Values from experiment

- C7H4S2 (Cc, 104 atoms per cell, 300 K, diffraction): volume of the conventional unit cell (measured) 1308 Å³